Calculated properties

WC run on PtMgSrGe₂ [I-4m2, tetragonal], ε_biax = +2.25% in the (001) plane, all other strains zero finished: DOS near EF (about ±0.2 eV) = 0.378 states/eV per atom
DFT (r2SCAN) run on (10-12) Ta₂SiC surface [P6₃/mmc, hexagonal] finished: WF = 4.03 eV
DFT (PBEsol) run on CsNa2SbSe2S2 [Fmm2] finished: calculated energy band gap = 1.82 eV
DFT (r2SCAN) run on ZnCdSe₂ [Cm, monoclinic] finished: refractive index for light polarized at θ = 86° from z and φ = 0° from x = 2.544, n (E ∥ b) = 2.545, refractive index for light polarized at θ = 4° from z and φ = 180° from x = 2.562
DFT (r2SCAN) run on GaTiZr [P4/nmm, tetragonal] (remark: metallic, and in good metals electrons carry most of the heat) finished: bulk/shear modulus ratio = 1.76, longitudinal wave velocity = 5.81 km/s, transverse sound velocity = 3.31 km/s, mean acoustic wave velocity = 3.68 km/s, characteristic Debye temperature Θ = 412 K, minimum lattice thermal conductivity κ_min = 0.98 W m⁻¹ K⁻¹
DFT (r2SCAN) run on Ba₂TeBr₂ [P-3m1, trigonal] finished: bulk modulus B = 28 GPa
GFN1-xTB (tight binding) run on Ge₁₀SiC [Cm, monoclinic], at 1 GPa finished: V/N = 21.8 Å³/atom
MACE-MPA-0 (machine-learned potential) run on FeCrV₂ [Fm-3m, cubic] finished: V/N = 12.1 Å³/atom
DFT (r2SCAN) run on VLiMgO₄ [Cmcm, orthorhombic], at 2.5 GPa finished: lowest Γ-point phonon frequency excluding acoustic modes (imaginary reported as negative) = 114.5 1/cm
DFT (PBEsol) run on Pt₂Ta [Immm, orthorhombic] finished: V/N = 15.6 Å³/atom; vs measured: Pt2Ta (Cmcm): volume = 15.90 Å³/atom (diffraction)
r2SCAN+rVV10 run on AuGeTe₃ [C2/m, monoclinic] finished: EFG Vzz (Ge) = -1.33 ×10²¹ V/m², abs(CQ) for Ge = 6.30 MHz, highest zero-field quadrupole resonance frequency of the Ge nuclei = 1.05 MHz
DFT (r2SCAN) run on GaZn₆ [R-3, rhombohedral] finished: real relative permittivity (n² − k²) at 633 nm = -31, imaginary part of the dielectric function at 633 nm = 42